## triclinic antimony thiophosphate (SbPS4) (space group P-1), Mg_{Sb}, 2i site, fractional coordinates 0.14, 0.98, 0.34, growth regime where this defect forms most readily
r²SCAN+rVV10 with HSE06 band edges results
remark: further charges may be stable
formation energy with Fermi level in mid gap: 0.36 eV

## rhombohedral Sr2RuIrO6 (space group R-3)
r²SCAN results
bulk over shear modulus: 2.82
longitudinal sound speed: 6.04 km/s
transverse sound speed: 2.96 km/s
mean sound speed: 3.33 km/s
Debye temperature: 430 K
minimum lattice thermal conductivity: 1.3 W/(m K)

## orthorhombic germanium(II) sulfide, ε_[001] = -0.8%, uniaxial
r²SCANh results
theoretical band gap: 1.82 eV
observed: unstrained GeS (orthorhombic layered, Pnma): band gap 1.69 eV (80 K, optical absorption)

## 3R-silver gallate
r²SCAN results
lowest optical phonon at the zone centre (negative if imaginary): 84.86 cm⁻¹
mean lattice thermal conductivity at 300 K: 24.73 W/(m K)
lattice thermal conductivity across the c axis at 300 K: 22.00 W/(m K)
lattice thermal conductivity along the c axis at 300 K: 30.19 W/(m K)
mean lattice thermal conductivity at 300 K with a single isotope of each element: 25.09 W/(m K)

## In4Ga2Bi (space group Cmmm)
r²SCAN results
absorption of a small sphere in water (400 to 700 nm): 5.5 μm²/μm³
absorption of a small sphere in water (700 to 1350 nm): 2.0 μm²/μm³

## orthorhombic YZr4N6 (space group Cmcm)
r²SCAN results
daylight through a 10 nm film: 83 %
width of hyperbolic range: 0.40 eV
mean interband ε2 from 800 to 2500 nm: 8.8

## Rb4Th2(P2Se6)3 (space group P-1), N on Se's site, site 2i at 0.11 0.27 0.83
DD-RSH-CAM results
remark: further charges may be stable
transition level above valence band (+1/-1): 0.85 eV
transition level below conduction band (+1/-1): 1.95 eV

## C12H14CdCl2N2 (space group P21/c)
r²SCAN+rVV10 results
shear modulus: 6.3 GPa
Young's modulus: 16.4 GPa
Poisson ratio: 0.30
density: 1.95 g/cm³
hydrostatic bulk modulus: 13.2 GPa
universal anisotropy index: 4.0

## tetragonal BaRhGa (space group P4/nmm)
r²SCAN+rVV10 results
resistivity times mean free path along worst axis: 182 ×10⁻¹⁶ Ω m²

## monoclinic WMn16Rh15Si16 (space group Cm)
r²SCAN results
bulk modulus: 153 GPa

## orthorhombic CdNiPt2O6 (space group Cmmm)
r²SCAN+U results
mean Bader charge (Cd): 1.35 e
mean Bader charge (Ni): 1.08 e
mean Bader charge (Pt): 1.64 e
mean Bader charge (O): -0.95 e

## monoclinic Cu2As2Se5 (space group C2/m)
r²SCAN+rVV10 results
band centre from the Fermi level (filled shells, Se 4p): -3.36 eV

## monoclinic BiSbV2O8 (space group P2), +3% (100) biaxial strain
r²SCAN results
lowest optical phonon at the zone centre (negative if imaginary): -41.17 cm⁻¹
mean electronic relative permittivity: 4.129
long-wavelength refractive index (mean over directions): 2.032

## tetragonal MgFeCrO4 (space group P4122)
r²SCAN+U results
vibrational free energy (50 K): 73 meV/atom
vibrational free energy (100 K): 73 meV/atom
vibrational free energy (200 K): 67 meV/atom
vibrational free energy (298 K): 55 meV/atom
vibrational free energy (600 K): -17 meV/atom
vibrational free energy (1000 K): -167 meV/atom

## triclinic KNa2P3O9 (space group P-1), C_{O}, Wyckoff 2i, at 0.15 0.87 0.35 in direct coordinates
HSE06 results
transition level above valence band (+2/+1): 1.07 eV
transition level below conduction band (+2/+1): 6.09 eV
transition level above valence band (-1/-2): 5.30 eV
transition level below conduction band (-1/-2): 1.86 eV

## monoclinic InAl7N8 (space group Cm)
r²SCAN results
density: 3.92 g/cm³
energy above competing phases: 46 meV/atom
cohesive energy: 5.51 eV/atom

## Zr12ZnAl3 (space group P4/mmm)
r²SCAN results
absorption of a small sphere in water (400 to 700 nm): 14 μm²/μm³
absorption of a small sphere in water (700 to 1350 nm): 4.0 μm²/μm³

## Sc5PtNi4 (space group P4/mmm), (110) surface, 8.9 Å film
HSE06 results
remark: doubtful: it includes the strain energy of another functional's geometry
surface energy: 1.33 J/m²

## TiSnGeO6 (space group P-31c)
r²SCAN results
remark: without LO-TO splitting
top optical phonon: 762 cm⁻¹

## beta-lanthanum scandium borate
r²SCAN results
mean phonon frequency (La): 118 cm-1
mean phonon frequency (Sc): 285 cm-1
mean phonon frequency (B): 894 cm-1
mean phonon frequency (O): 488 cm-1

## MgMnTi(PO4)3 (space group Cc)
r²SCAN+U results
shear modulus: 47.5 GPa
Young's modulus: 127 GPa
Poisson ratio: 0.34
density: 3.17 g/cm³
hydrostatic bulk modulus: 131 GPa
universal anisotropy index: 0.86

## LaFeIrSi2 (space group I-4m2)
r²SCAN results
volume: 17.2 Å³ per atom

## La3Zn3SbSi2O14 (space group P321)
r²SCAN results
remark: has imaginary modes
electronic permittivity: 3.58
refractive index: 1.89
birefringence: 0.009
reflectance below the gap: 0.095
electronic polarisability: 33.8 Å³ per formula unit
highest polar longitudinal frequency: 984 cm-1

## monoclinic Zr6C5N (space group C2/m)
r²SCAN results
remark: metallic, and in good metals electrons carry most of the heat
electronic thermal conductivity by Wiedemann Franz at 300 K: 45 W/(m K)
bulk over shear modulus: 1.30
longitudinal sound speed: 8.50 km/s
transverse sound speed: 5.24 km/s
mean sound speed: 5.78 km/s
Debye temperature: 733 K
minimum lattice thermal conductivity: 1.9 W/(m K)